Reported measurements

compound, source, cell volume [Å³]
"ScPdGe (ZrNiAl type, P-62m, Z = 3)", measured, 154.1
"BaRh2Ge4S6 (layered pyrite-type orthorhombic Pbca, Pbca, Z = 4, single crystal, single-crystal XRD)", measured, 1024
"UCoGa5 (P4/mmm, 7 atoms per cell)", measured, 120.7
"TiB2 (AlB2 type, P6/mmm, Z = 1)", measured, 25.52
"H15C4SN5O5 (P-1, Z = 2, 293 K, diffraction)", measured, 538.9
"Ag2PdCl4 (Cmce, Z = 4, diffraction)", measured, 656.1
"KZn4P3O12 (Pccn, 80 atoms per cell, diffraction)", measured, 1091
"DyClO (P4/nmm, 6 atoms per cell, 295 K, powder X-ray diffraction)", measured, 101.3
"HfSb2 (Pnnm, Z = 8, diffraction)", measured, 575.9
"Ba2FeMoO6 (cubic double perovskite, Fm-3m, 40 atoms per cell)", measured, 525.6
"CsAlSiO4 (Pna21, Z = 4, diffraction)", measured, 454.1
"Rb4CdCl6 (R-3c, hexagonal axes, 66 atoms per cell, diffraction)", measured, 2087
"Li5AlO4 (Pmmn, Z = 2, diffraction)", measured, 187.2
"K3IrC6N6 (Pbcn, Z = 4, 296 K, diffraction)", measured, 1210
"LiH (rock salt, Fm-3m, Z = 4, X-ray diffraction)", measured, 68.17
"BN (F-43m, Z = 4, diffraction)", measured, 47.24